Simulation summary

According to LDA, Al5P3As2 (space group C2) has a hole eff. mass (directional harmonic avg.) of 0.304 m0.
According to r²SCAN, tetragonal CuNiSc2C (space group P4/mmm, No. 123) has a zz component of the C electric-field-gradient tensor in its principal axis system of -1.10 ×10²¹ V/m² and a quadrupole asymmetry parameter for carbon of 0.00.
According to r²SCAN, KSr2TaO5 (space group Immm) has a band gap pressure coefficient of 5.8 meV/GPa, a calculated band gap volume deformation potential of -0.60 eV, a calculated direct-gap volume deformation potential aV of -0.49 eV and an inverse volume compressibility of 104 GPa.
According to AM05, trigonal Pb2H2O2ClBr (space group P3m1, No. 156) has a V/N of 19 Å³/atom.
At the r²SCAN level, rhombohedral Sn2In3 (space group R-3m, No. 166) shows a mean atoms-in-molecules (AIM) basin volume for In of 26.5 Å^3 and a mean atoms-in-molecules (AIM) basin volume for Sn of 27.2 Å^3.
According to MACE-MPA-0 (machine-learned potential), the point defect Ti_Sc in rhombohedral Sc6TeO12 (space group R-3, No. 148) (1 in 12) has an energy of substitution of 0.7 eV.
According to r²SCAN, monoclinic RuK4O5 (space group C2, No. 5) has a mean atomic spin moment of ruthenium including its induced spin density of 1.97 μ_B.
According to r²SCAN, rhombohedral CuPd (space group R-3m, No. 166) has an absorption cross section per unit volume of a small sphere in water from 400 to 700 nm of 19 μm²/μm³ and an absorption cross section per unit volume of a small sphere in water from 700 to 1350 nm of 4.3 μm²/μm³.
At the r2SCAN+rVV10 level, monoclinic InCs3O3 (space group C2/m, No. 12) shows an electron band mass of 0.44 m0.
At the r2SCAN+rVV10 level, trigonal GaGeAsSe (space group P3m1, No. 156) shows a Pugh ratio (K/G) of 1.53, a longitudinal wave speed cL of 3.49 km s⁻¹, a transverse wave speed cT of 2.06 km s⁻¹, a Debye velocity of 2.29 km s⁻¹, a Debye temperature of 235 K and a κph,min of 0.50 W m-1 K-1.
According to r2SCAN with HSE06 band edges, interstitial H in TiSn7O16 (space group Immm) (remark: further charges may be stable) has a no-phonon line energy for hole trapping by the defect in charge state 0 of 2.81 eV, a relaxation energy for hole capture in charge state 0 of 0.77 eV, an average phonon energy ⟨ħω⟩ for hole trapping at a defect of charge 0 of 77 meV, a lower limit on the Huang–Rhys factor for hole capture by a center of charge 0 of 10.0, a ΔEb (classical, nonradiative hole capture, q = 0) of 1.34 eV and an emission peak energy for radiative hole capture in charge state 0 of 2.03 eV.
At the r2SCAN+rVV10 level, an orthorhombic CdKCl3(001) slab (space group Pnma, No. 62) (Cl-terminated, with K beneath, from the bulk band edges) shows a surface IP of 7.2 eV.
At the r2SCAN+rVV10 level, triclinic C6H5O4N3 (space group P-1, No. 2) shows a V/N of 10 Å³/atom. Measurements on C6H5O4N3 (P-1) find a volume of 10.06 Å³/atom (85 K, diffraction).
At the r2SCAN with HSE06 band edges level, the point defect V_Sb in rhombohedral Au3SbS3 (space group R3c, No. 161) (in the growth that favours it most) shows a defect formation energy with EF halfway between the VBM and CBM of 2.15 eV.
According to HSE06+SOC, Ge0.9375Sn0.0625/In0.125Al0.3125Ga0.5625P0.875Sb0.125 on Ge(110) (remark: this method failed a lab check: barrier for electrons) has a conduction band lineup (second layer measured from the first layer) of 0.291 eV.
At the r²SCAN level, tetragonal ZnRhSrSi2 (space group I-4m2, No. 119) shows an electronic density of states at the Fermi level N(EF) of 0.52 per eV per atom.
At the r2SCAN+rVV10 level, orthorhombic CaBa3S4 (space group Cmmm, No. 65) shows an electron mass parallel to the b-axis of 0.39 m0, an electron effective mass along [001] of 0.54 m0 and an effective mass of electrons along the crystallographic a axis of 0.55 m0.
At the r2SCAN+U level, monoclinic HfCr2KO8 (space group C2/m, No. 12) shows an energy above hull (E_hull) of 69 meV/atom, a density of 3.77 g/cm3 and a heat of formation with spin-orbit effects included of -2.327 eV/atom.
At the r²SCAN level, a monoclinic Ga4Pt2Sc3(31-3) slab (space group C2/m, No. 12) (Ga4Pt2Sc3-terminated, with Ga4Pt2Sc3 beneath) shows a surface energy of 1.7 J/m^2.
At the r²SCAN level, trigonal MnCuTeS (space group P3m1, No. 156) shows a net magnetic moment μ of 0.0 Bohr magnetons per atom.
At the r2SCAN+rVV10 level, orthorhombic CdCaNa2Sb2 (space group Pmc21, No. 26) shows a formation enthalpy of -0.7 eV/atom.
According to r2SCAN shifted to the HSE06 gap, orthorhombic VAg5S4F2 (space group Amm2, No. 38) has an index of refraction for a-polarized light (589 nm) of 2.82, a refractive index along the b axis at 589 nm of 2.71 and a RI at 589 nm (along c) of 3.00.
At the r2SCAN+rVV10 level, triclinic C16H38I2N4O2 (space group P-1, No. 2) shows a formation enthalpy of -0.3 eV/atom.
According to r²SCAN, monoclinic Mo2Sc4Ge3C3 (space group C2/c, No. 15) has a nearest-neighbour bond length d(Mo–C) of 2.07 angstrom, a nearest-neighbour bond length d(Sc–C) of 2.27 angstrom and a NN Ge–Ge separation of 2.66 angstrom.